Simulation summary

DFT-r2SCAN gives WGe₂ (No. 62) a compression modulus of 185 GPa. DFT-r2SCAN predicts that CaAl2O4 (Fd-3m) has a compression modulus of 178 GPa. DFT-r2SCAN predicts that WY₆O₁₂ (No. 148) has a compression modulus of 156 GPa. r2SCAN+U gives IrCr₂MnO₈ (No. 65) a compression modulus of 237 GPa. DFT-r2SCAN gives GaPdLiF₆ (No. 163) a compression modulus of 86 GPa. r2SCAN+rVV10 gives EuAt2 (P-3m1) a compression modulus of 13 GPa. WC predicts that Cu₃Li (No. 221) has a compression modulus of 114 GPa. MACE-MPA-0 (machine-learned potential) predicts that HfCr2C2 (R-3m) has a compression modulus of 202 GPa. DFT-PBEsol gives Zn₂ZrAg (No. 38) a compression modulus of 109 GPa. DFT-PBEsol gives Pb₃GeO₈ (No. 148) a compression modulus of 168 GPa. DFT-r2SCAN predicts that W₇Ti₂ (No. 164) has a compression modulus of 265 GPa. DFT-r2SCAN gives AgDySi (No. 189) a compression modulus of 97 GPa. DFT-PBEsol gives InAu₂Ca (No. 123) a compression modulus of 75 GPa. In experiments on CsCl (Pm-3m), the bulk modulus is 17.1 GPa (piston volume). AFQMC, under hydrostatic pressure predicts that B2 CsCl (based on the r²SCAN-rVV10 crystal structure) (remark: in a supercell of 4 atoms, carried to the infinite crystal by the RPA) has a compression modulus of 21 GPa. rVV10 gives NiAsS4 (C2/m) a compression modulus of 44 GPa. DFT-r2SCAN predicts that ZrSc₆N₇ (No. 166) has a compression modulus of 219 GPa. DFT-r2SCAN gives In₃AgPd₂YLa₂ (No. 38) a compression modulus of 79 GPa. r2SCAN+rVV10 gives Sn₂AuSe (No. 166) a compression modulus of 68 GPa. Experimentally, Sn5Cu6 (C2/c) has a bulk modulus of 84.4 GPa (ultrasonic pulse-echo). RPBE gives eta′-Sn₅Cu₆ a compression modulus of 72 GPa. DFT-r2SCAN predicts that ZrHf₂B₆ (No. 191) has a compression modulus of 252 GPa. DFT-r2SCAN predicts that InMg₂Ca (No. 216) has a compression modulus of 38 GPa. DFT-r2SCAN gives AgPt2Se4 (Fd-3m) a compression modulus of 82 GPa. DFT-r2SCAN gives LaCN₂Br (No. 11) a compression modulus of 78 GPa. GAM gives YBa₂SbO₆ (No. 148) a compression modulus of 125 GPa. DFT-r2SCAN predicts that SnCoTh (No. 189) has a compression modulus of 117 GPa. DFT-PBEsol gives In2Au2Sn (P21/m) a compression modulus of 75 GPa. MACE-MPA-0 (machine-learned potential) predicts that MgCoO2 (P4/mmm) (remark: not the ground state) has a compression modulus of 139 GPa. DFT-r2SCAN predicts that TiTe (No. 62) has a compression modulus of 51 GPa. DFT-HSE06 predicts that In₃BP₃Sb (No. 38) has a compression modulus of 72 GPa. DFT-PBEsol gives SnLa₄PTe₂ (No. 10) a compression modulus of 61 GPa. r2SCAN+U gives CoFeP₂O₈ (No. 11) a compression modulus of 62 GPa. DFT-r2SCAN predicts that Pt₂Ni₃Fe₂ (No. 12) has a compression modulus of 212 GPa.